DFT results

NbPdSi [Pnma] by r2SCAN => magnetization M 0.00 Bohr magnetons per atom
Fe3P [I-4] by optB86b-vdW => magnetization M 1.38 Bohr magnetons per atom [observed: net moment 1.38 μB/atom (extrapolated to 0 K, from the saturation magnetisation, on bulk and powder samples)]
C15 YIr$_2$ by PBEsol => magnetization M 0.00 Bohr magnetons per atom
LaY$_3$Se$_4$ [R$\bar{3}$m] by r2SCAN+rVV10 => magnetization M 0.00 Bohr magnetons per atom
RbAu [F$\bar{4}$3m] by HSE06+D3 => magnetization M 0.00 Bohr magnetons per atom
FePd$_9$Cu$_2$ [P4/mmm] by r2SCAN => magnetization M 0.00 Bohr magnetons per atom
Ba$_2$V$_2$Se$_5$ [I4/mmm] by r2SCAN => magnetization M 0.57 Bohr magnetons per atom
V$_2$MoPt [P4/mmm] by r2SCAN => magnetization M 0.00 Bohr magnetons per atom
La4ZnGa2 [R-3m] by r2SCAN => magnetization M 0.00 Bohr magnetons per atom
W8ZnSi [P4/nmm] by r2SCAN => magnetization M 0.00 Bohr magnetons per atom
CoInO4 [P21/c], on the lattice of IrInO4 by HSE06 => magnetization M 0.33 Bohr magnetons per atom
AgB$_3$O$_5$ [P2$_1$2$_1$2] by HSE06 => magnetization M 0.00 Bohr magnetons per atom
Y$_2$O$_2$Te [I4/mmm] by r2SCANh => magnetization M 0.00 Bohr magnetons per atom
Ni2SiO4 [Fd-3m] by optB88-vdW (remark: in its own antiferromagnetic order) => magnetization M 0.00 Bohr magnetons per atom
CuTi$_2$O$_5$ [C2/c] by r2SCAN => magnetization M 0.00 Bohr magnetons per atom
BiInSeS2 [Pnma] by r2SCAN => magnetization M 0.00 Bohr magnetons per atom
CsNaCoBr4 [P21/m] by r2SCAN+U+rVV10 => magnetization M 0.00 Bohr magnetons per atom
Li11TiBi5 [Cm] by r2SCAN => magnetization M 0.00 Bohr magnetons per atom
Ca3Co4As4 [I-43m] by r2SCAN => magnetization M 0.00 Bohr magnetons per atom
Rb$_2$TlPuCl$_6$ [P2$_1$/c] by r2SCAN+rVV10 => magnetization M 0.50 Bohr magnetons per atom
RbFeSiO$_4$ [Cm] by r2SCAN => magnetization M 0.00 Bohr magnetons per atom
FeNbVO$_6$ [P1] by BEEF-vdW => magnetization M 0.44 Bohr magnetons per atom
Ca$_2$Co$_2$B$_2$P$_4$O$_{16}$(OH)$_2$·4H$_2$O [P$\bar{1}$] by r2SCAN+U => magnetization M 0.07 Bohr magnetons per atom
Zn2PdV2O8 [P-1] by r2SCAN => magnetization M 0.00 Bohr magnetons per atom